Calculated properties

| Crystal | Symmetry | Case | Theory | Remark | Result | observed |
|---|---|---|---|---|---|---|
| (01-12) Ti2FeNiSb2 surface | R3m | 2 Ti termination above FeNi, from the bulk band edges | r2SCAN meta-GGA | - | surface ionization energy 3.9 eV | - |
| GaAlO3 | Pna2_1 | point defect Si_Al, lattice site 4a (0.18 0.47 0.2), growth environment most favourable for its incorporation | r2SCAN with HSE06 band edges | - | formation energy at the VBM for charge state +1 -2.54 eV; formation energy at the VBM for charge state 0 2.72 eV; formation energy at the VBM for charge state -1 8.20 eV | - |
| (1 1 0) GaGe2Sb surface | I-42d | 8.4 Å thick | HSE06 hybrid DFT | - | work function φ 4.4 eV | - |
| EuBi2S4 | Pnma | - | HSE06 hybrid DFT | - | calculated lowest direct bandgap 1.26 eV | - |
| Ag2CdSiTeSe3 | Cm | point defect Li_Cd, defect formation energy minimized over growth conditions | r2SCAN+rVV10 with HSE06 band edges | further charges may be stable | formation energy at the VBM for charge state -1 0.67 eV | - |
| LiCuF4 | P2_1/c | - | r2SCAN meta-GGA | - | distance to the convex hull 56 meV atom⁻¹; cohesive energy Ec 3.63 eV per atom; calculated density 3.69 g/cm^3 | - |
| Bi2FeTiO6 | P1 | - | r2SCAN+U and HSE06 | - | static dielectric constant κ 41 | - |
| NbMo4Si | Amm2 | +1% uniaxial deformation along [001] | PET-OMat-S (machine-learned potential) | without LO-TO splitting | highest-frequency Γ mode without LO–TO splitting 277 1/cm | - |
| La3GaO6 | Cmc2_1 | point defect H_i | HSE06 hybrid DFT | - | (−/+) CTL above the VBM 3.69 eV; (−/+) CTL below the CBM 1.79 eV | - |
| Sr2Pd4SnBi3 | P-4m2 | - | r2SCAN+rVV10 | - | number of electrons in occupied 6s states per Bi atom 1.7; normalized first moment of the occupied Bi 6s projected density of states about EF -11.34 eV; number of electrons in occupied 6p states per Bi atom 3.7; normalized first moment of the occupied Bi 6p projected density of states about EF -3.10 eV | - |
| ordered Ga0.2Al0.8Sb | Imm2 | point defect Sb_Al, Wyck. 4d, x/a = 0, y/b = 0.4, z/c = 0.0 | r2SCAN+rVV10 with HSE06 band edges | - | ZPL for capture of a valence-band hole (initial charge state 0) 0.86 eV; Franck–Condon shift for hole capture at charge 0 0.07 eV; peak emission energy Eem for hole capture at charge 0 (if radiative) 0.79 eV; luminescence band width at room temperature for capture of a hole by the defect with charge 0 0.14 eV | - |
| ilmenite sodium metabismuthate | R-3 | - | r2SCAN meta-GGA | - | calculated energy band gap 1.7 eV | band gap = 2.6 eV |